compound & symmetry & system & expt. & theory & remark & result \\
\hline
tetragonal rutile stannic oxide & - & +3% equibiaxial strain in (001) & - & PBEsol & - & hole effective mass (harmonic mean over directions) 1.465 mₑ; strain-induced change in total energy 17.90 meV/atom; half-trace of the in-plane stress tensor (compression negative) 7.694 GPa \\
copper (Cu) & - & - & density 8960 kg/m³ (at STP), a = 3.61 Å (fcc, 298 K) & PBEsol & - & mass per unit volume 9.307 g/cm³; mean nearest-neighbor separation 2.522 Å; a 3.566 Å; mean Cu-site bond distance (CN = 12) 2.522 Å \\
trigonal scandium copper sulfide ScCuS$_2$ & P3m1 & - & smallest direct gap 2.3 eV (optical absorption) & PBEsol & - & calculated lowest direct band-gap energy E$_{dir}$ 1.487 eV \\
monoclinic germanium arsenide (GeAs) & C2 & - & - & r²SCAN+rVV10 & - & total magnetic moment per atom 0.00 μB/atom \\
γ-TiAl & P4/mmm & +3% biaxial strain in the (001) plane & - & MEAM (force field) & - & lowest optical phonon frequency at Γ (imaginary shown as negative) 255.5 cm⁻¹ \\
hexagonal potassium titanium telluride KTiTe$_2$ & P$\bar{6}$m2 & - & - & r2SCAN & - & average volume per atom 29.6 Å3/atom \\
Cs2NaBiO4 & I-4 & temperature: 300 & - & PET-OMAD, anharmonic (SCPH) (on a structure that the potential relaxed and DFT didn't) & - & lowest static mode wavenumber in the superlattice at room temperature from SCPH using a machine-learned force field -19 cm⁻¹; lowest static phonon frequency among unit-cell-doubling modes at room temperature from SCPH using a machine-learning interatomic potential -19 cm⁻¹; static-limit frequency of the softest q = 0 optical phonon (if polar) at room temperature from SCPH with a machine-learned force field 38 cm⁻¹; degree of anharmonicity σ at room temperature from SCPH with a machine-learning potential 0.32 \\
tetragonal GeSi$_6$C$_7$ & I$\bar{4}$m2 & - & - & PET-OMat-S (machine-learned potential) & - & lowest optical phonon frequency at Γ (imaginary shown as negative) 145.6 cm⁻¹ \\
orthorhombic barium vanadium sulfide (BaVS$_3$) & F222 & - & - & r2SCAN & - & largest atom-resolved magnetic moment 1.60 μ_B; magnetic polarization J 0.00 T; energy of the lowest non-ferromagnetic order relative to the ferromagnetic state -8 meV per magnetic atom \\
orthorhombic calcium yttrium cobalt oxide CaYCo$_2$O$_6$ & Amm2 & - & - & r2SCAN & the magnetic order is undecided & largest atom-resolved magnetic moment 0.35 μ_B; magnetic polarization J 0.12 T; magnitude of the spin polarization at the Fermi level 100 %; energy of the lowest non-ferromagnetic order relative to the ferromagnetic state -0.1 meV per magnetic atom \\
tetragonal lithium nickel iron fluoride Li$_3$NiFe$_2$F$_{12}$ & I4$_1$md & - & - & r²SCAN+U & - & mass per unit volume 3.66 g/cm³; formation energy with respect to competing phases 16 meV/atom \\
Ti & Fm-3m & - & Ti (P63/mmc): bulk modulus 107.7 GPa (293 K) & revPBE & - & K$_0$ 105 GPa \\
PdPt2Co3O6 & C2/m & -1.2% biaxial strain in the (001) plane & - & PET-OMat-S (machine-learned potential) & - & strain-induced change in total energy 3.432 meV/atom; half-trace of the in-plane stress tensor (compression negative) -4.486 GPa \\
tetragonal praseodymium rhodium arsenide PrRhAs & I4$_1$md & - & - & r2SCAN & 4f moments left out & total magnetic moment per atom 0.00 μB/atom \\
monoclinic molybdenum rhenium sulfide MoReS$_4$ & Pm & two-dimensional crystal, thickness of 2 layers & - & vdW-DF-cx & - & cleavage energy E$_{cl}$ 0.52 J/m2 \\
tetragonal yttrium indium telluride YInTe & P4/nmm & - & - & r²SCAN+rVV10, from the optical spectrum & - & plasma frequency ω$_p$ of the free electrons 4.91 eV \\